- NbN (I4₁md): PET-OMAD-S (machine-learned potential) entropy S at T = 298.15 K 31.72 J/(mol K); vs measured: NbN (phase not stated): standard entropy = 34.5 J/(mol K) (298 K)
- NbV₂B₆ (R3̄m): PET-OMAD-S (machine-learned potential) isotropically averaged linear thermal expansion coefficient (TEC) at 300 K 5.736 ×10⁻⁶ K⁻¹, Grüneisen γ(300 K) 1.349, C_p at 300 K 142.38 J/(mol K), entropy S at T = 298.15 K 109.26 J/(mol K)
- CsI₃ (R3̄m), element: Cs: PBEsol, harmonic PBEsol first phonon gap edge ratio (upper/lower, 1 if gapless) 1.7, zero-point vibrational energy calculated with PBEsol 10.8 meV per atom, vibrational entropy at 298 K (PBEsol) 246.0 J/(mol K), harmonic lattice specific heat at 298 K computed with the PBEsol functional 98.8 J/(mol K), normalized first moment of the Cs partial phonon DOS (PBEsol) 36 cm⁻¹, PBEsol rms displacement of Cs along one axis at 298 K 0.270 Å; vs measured: CsI3 (Pnma): standard entropy = 235.2 J/(mol K) (298.15 K, National Bureau of Standards evaluation of measurements)
- YPtSn (P6̄2m): PET-MAD, harmonic (on a structure that the potential relaxed and DFT didn't) upper edge divided by lower edge of the lowest-frequency gap in the phonon spectrum computed with a machine-learning force field (1 without a gap) 1, MLIP zero-point energy E_ZPE 21.6 meV per atom, vibrational contribution to the entropy at T = 298 K (ML potential) 123.6 J/(mol K), harmonic phonon heat capacity at 298 K calculated with a machine-learned potential 72.6 J/(mol K)
- AlN (F4̄3m): LDA isotropically averaged linear thermal expansion coefficient (TEC) at 300 K 2.869 ×10⁻⁶ K⁻¹, Grüneisen γ(300 K) 0.751, C_p at 300 K 30.04 J/(mol K), entropy S at T = 298.15 K 20.12 J/(mol K); vs measured: AlN (P63mc): linear thermal expansion coefficient = 4.2 10⁻⁶/K (293 to 473 K), standard entropy = 20.2 J/(mol K) (single crystal, 298 K); AlN (wurtzite, P63mc): heat capacity = 29.8 J/(mol K)
- L12 YIn₃: PBEsol minimum optical phonon frequency ω_min at the Γ point (imaginary modes negative) 95.85 cm⁻¹, isotropically averaged linear thermal expansion coefficient (TEC) at 300 K 17.36 ×10⁻⁶ K⁻¹, Grüneisen γ(300 K) 1.903, C_p at 300 K 101.64 J/(mol K), entropy S at T = 298.15 K 176.64 J/(mol K); vs measured: linear thermal expansion coefficient = 18.2 10⁻⁶/K (293 K, X-ray diffraction)
- CaNbO₃ (Pnma): PBEsol+DMFT at 600 K percentage of magnetic-ion-derived states at the poorer edge of the DMFT gap E_g, reported as 0 if E_g is zero or set by a wide band 0.0 %, electronic heat capacity coefficient by DMFT 7.5 mJ/(mol K²)
- LaMgRh₂ (Fm3̄m): a learned potential, quasi-harmonic to first order, at constant pressure, on a structure that the potential relaxed and DFT didn't constant-pressure heat capacity at 300 K from a machine-learning potential 97.6 J/(mol K)
- YNiSb (F-43m): PBEsol minimum optical phonon frequency ω_min at the Γ point (imaginary modes negative) 172.8 cm⁻¹, isotropically averaged linear thermal expansion coefficient (TEC) at 300 K 10.59 ×10⁻⁶ K⁻¹, Grüneisen γ(300 K) 1.675, C_p at 300 K 72.39 J/(mol K), entropy S at T = 298.15 K 102.12 J/(mol K)
- NaBiTe₂ (R3̄m), element: Na: r²SCAN, harmonic upper edge divided by lower edge of the lowest-frequency gap in the r2SCAN phonon spectrum (set to 1 without a gap) 1, zero-point energy (ZPE) calculated with r2SCAN 16.5 meV per atom, lattice vibrational entropy (r2SCAN, T = 298 K) 194.4 J/(mol K), mean vibration frequency of sodium atoms with the r²SCAN meta-GGA 120 cm⁻¹, Na-sublattice mean force constant at the r2SCAN level 20 N/m, single-axis r.m.s. atomic displacement √⟨u²⟩ of Na at T = 0 K (r2SCAN meta-GGA) 0.0808 Å
- Y₂NbBe₄S (R3̄m), element: Be: PBEsol, harmonic PBEsol first phonon gap edge ratio (upper/lower, 1 if gapless) 1.35, zero-point vibrational energy calculated with PBEsol 62.1 meV per atom, vibrational entropy at 298 K (PBEsol) 159.2 J/(mol K), normalized first moment of the Be partial phonon DOS (PBEsol) 476 cm⁻¹, beryllium mean force constant ⟨F⟩ calculated with PBEsol 125 N/m, PBEsol rms displacement of Be along one axis at 0 K 0.0649 Å
- MnCrO₄ (Cmmm): PET-OMat, quasi-harmonic to first order, at constant pressure, on a structure that the potential relaxed and DFT didn't constant-pressure heat capacity at 300 K from a machine-learning potential 114.0 J/(mol K)
- Zr₂CN (P4/mmm): PET-OMAD-S (machine-learned potential) isotropically averaged linear thermal expansion coefficient (TEC) at 300 K 6.136 ×10⁻⁶ K⁻¹, Grüneisen γ(300 K) 1.639, C_p at 300 K 77.12 J/(mol K), entropy S at T = 298.15 K 69.96 J/(mol K)
- V₃Co (Pm3̄n): PBEsol minimum optical phonon frequency ω_min at the Γ point (imaginary modes negative) 168.9 cm⁻¹, isotropically averaged linear thermal expansion coefficient (TEC) at 300 K 6.917 ×10⁻⁶ K⁻¹, Grüneisen γ(300 K) 1.511, C_p at 300 K 93.48 J/(mol K), entropy S at T = 298.15 K 101.48 J/(mol K)
- TaAl₂B₆ (R3̄m): PET-OMAD-S (machine-learned potential) isotropically averaged linear thermal expansion coefficient (TEC) at 300 K 7.640 ×10⁻⁶ K⁻¹, Grüneisen γ(300 K) 1.583, C_p at 300 K 145.98 J/(mol K), entropy S at T = 298.15 K 124.47 J/(mol K)
- LiLaPo2 (R-3m), temperature: 300: PET-MAD, anharmonic (SCPH), at 300 K, on a structure that the potential relaxed and DFT didn't MLIP-based SCPH volume V at T = 300 K 34.10 Å³/atom, MLP-based SCPH phonon entropy S_ph at 300 K 190.4 J/(mol K)
- rhombohedral SnTe: PBEsol isotropically averaged linear thermal expansion coefficient (TEC) at 300 K 18.63 ×10⁻⁶ K⁻¹, basal-plane linear expansion coefficient α_⊥ at 300 K 18.37 ×10⁻⁶ K⁻¹, Grüneisen γ(300 K) 1.994, C_p at 300 K 50.86 J/(mol K), entropy S at T = 298.15 K 100.04 J/(mol K); vs measured: SnTe (Fm-3m): linear thermal expansion coefficient = 21.3 10⁻⁶/K (298 K), standard entropy = 98.7 J/(mol K) (298 K); SnTe (NaCl type, Fm-3m): heat capacity = 12 cal/(mol K) (300 K)
- YbNiIn₄ (Cmcm), element: Ni: a learned potential, harmonic, at constant volume, on a structure that the potential relaxed and DFT didn't harmonic phonon heat capacity at 298 K calculated with a machine-learned potential 145.8 J/(mol K)
- BaMg₂Sb₂ (P3̄m1): PBEsol minimum optical phonon frequency ω_min at the Γ point (imaginary modes negative) 69.81 cm⁻¹, isotropically averaged linear thermal expansion coefficient (TEC) at 300 K 13.37 ×10⁻⁶ K⁻¹, basal-plane linear expansion coefficient α_⊥ at 300 K 11.78 ×10⁻⁶ K⁻¹, α_c at 300 K 16.54 ×10⁻⁶ K⁻¹, Grüneisen γ(300 K) 1.264, C_p at 300 K 121.15 J/(mol K)
- Na₃VO₄ (P2₁): a learned potential, harmonic, at constant volume, on a structure that the potential relaxed and DFT didn't harmonic phonon heat capacity at 298 K calculated with a machine-learned potential 157.6 J/(mol K); vs measured: Na3VO4 (phase not stated): heat capacity = 164.85 J/(mol K) (298 K)
- CsCl-type CsBr (Pm3̄m): LDA isotropically averaged linear thermal expansion coefficient (TEC) at 300 K 37.02 ×10⁻⁶ K⁻¹, Grüneisen γ(300 K) 2.044, C_p at 300 K 52.78 J/(mol K), entropy S at T = 298.15 K 108.24 J/(mol K); vs measured: linear thermal expansion coefficient = 47 10⁻⁶/K (300 K), Grüneisen parameter = 1.93 (CsCl structure, 298 K, thermal expansion data), heat capacity = 51.8 J/(mol K) (298 K), standard entropy = 117 J/(mol K) (298 K)
- corundum-type Ga₂O₃: PBEsol minimum optical phonon frequency ω_min at the Γ point (imaginary modes negative) 150.9 cm⁻¹, isotropically averaged linear thermal expansion coefficient (TEC) at 300 K 6.999 ×10⁻⁶ K⁻¹, Grüneisen γ(300 K) 1.424, C_p at 300 K 94.90 J/(mol K), entropy S at T = 298.15 K 84.20 J/(mol K); vs measured: linear thermal expansion coefficient = 9.347 10⁻⁶/K (along c, 273 K, constant); Ga2O3 (C2/m): heat capacity = 92.15 J/(mol K) (298.15 K); Ga2O3 (β, monoclinic, C2/m): standard entropy = 85 J/(mol K)
- CaF2-type CoSi₂: PBEsol with the coupling to phonons electronic specific heat coefficient γ 3.30 mJ/(mol K²); vs measured: Sommerfeld coefficient = 3.69 mJ/(mol K²) (low-temperature specific heat)
- Tl₂CdSnSe₄ (I4̄2m): r²SCAN+rVV10, harmonic, at constant volume isochoric heat capacity at 298 K from r2SCAN harmonic lattice dynamics 193.6 J/(mol K)